Within r2SCAN, ordered CaAuGa0.5Al1.5 in Cm is found to have a bulk modulus of 75 GPa. Within r2SCAN, Au2Zn intermetallic in I4/mmm is found to have a bulk modulus of 140 GPa. Within r2SCAN, La3Rh8Pd intermetallic in R-3m is found to have a bulk modulus of 151 GPa. Within r2SCAN+rVV10, IrBi4 intermetallic in R-3m is found to have a bulk modulus of 30 GPa. Within r2SCAN+rVV10, C9H10NO12Pr in P-1 is found to have a bulk modulus of 33 GPa. Pd3Se in Cmcm was studied in r2SCAN, where its bulk modulus equals 112 GPa. Within r2SCAN, K3HS2O8 in C2/c is found to have a bulk modulus of 29 GPa. YTaN2O in P4mm (at 10 GPa) was studied in r2SCAN, where its bulk modulus equals 202 GPa. Within r2SCAN+U, TiVO4 (titanium vanadium oxide) in C2/m is found to have a bulk modulus of 177 GPa. Cu3MgV4O14 (copper magnesium vanadium oxide) in P1 was studied in r2SCAN+U, where its bulk modulus equals 74 GPa. 4H-ZnSe in P63mc was studied in r2SCAN, where its bulk modulus equals 65 GPa. Experimentally, ZnSe (F-43m) has a bulk modulus of 62.4 GPa. CoCO3 in R-3c was studied in r2SCAN, where its bulk modulus equals 136 GPa. Experiment gives CoCO3 (R-3c) a bulk modulus of 125 GPa (calcite structure, powder, 300 K, high-pressure energy-dispersive XRD). Within r2SCAN, LaZnAl3 in I4mm is found to have a bulk modulus of 77 GPa. FeTiMo15S31 (iron titanium molybdenum sulfide) in P1 was studied in r2SCAN, where its bulk modulus equals 47 GPa. Within PET-OMat-S (machine-learned potential), Sr2Rh3Al intermetallic in R-3m is found to have a bulk modulus of 89 GPa. Within r2SCAN, Ti2FeAl3 intermetallic in P6_3/mmc is found to have a bulk modulus of 126 GPa. Within PET-OMat-S (machine-learned potential), TiCrRu6 intermetallic in P4/mmm is found to have a bulk modulus of 239 GPa. SrMg3Zn2 in P6/mmm was studied in r2SCAN, where its bulk modulus equals 40 GPa. AgSbTe in C2/c was studied in PBEsol, where its bulk modulus equals 37 GPa. Within r2SCAN+rVV10, MgP4O6Cl10 in P-1 is found to have a bulk modulus of 10 GPa. Within r2SCAN, La4PdO7 in C2/m is found to have a bulk modulus of 127 GPa. Sr2CeS4 in Pbam was studied in r2SCAN+rVV10, where its bulk modulus equals 54 GPa. Ba8RhAu4 in R-3m was studied in r2SCAN, where its bulk modulus equals 18 GPa. MgYIr4 intermetallic in F-43m was studied in MACE-MPA-0 (machine-learned potential), where its bulk modulus equals 197 GPa. RhPS in Pca2_1 was studied in r2SCAN+rVV10, where its bulk modulus equals 177 GPa. Within r2SCAN, La3Rh2Al9 in Immm is found to have a bulk modulus of 87 GPa. Within PBEsol, Hf3GeO8 in I-42m is found to have a bulk modulus of 224 GPa. YScZn intermetallic in P4/nmm was studied in r2SCAN+rVV10, where its bulk modulus equals 62 GPa. Within r2SCAN, Y6Al2N (yttrium aluminum nitride) in Fm-3m is found to have a bulk modulus of 64 GPa. Within r2SCAN, DyNiB4 in I4/mmm is found to have a bulk modulus of 199 GPa. Ba4LaRu3O12 (barium lanthanum ruthenium oxide) in C2/m was studied in r2SCAN, where its bulk modulus equals 109 GPa. Within r2SCAN+rVV10, MnNbOF5·4H2O in P2_1 is found to have a bulk modulus of 20 GPa.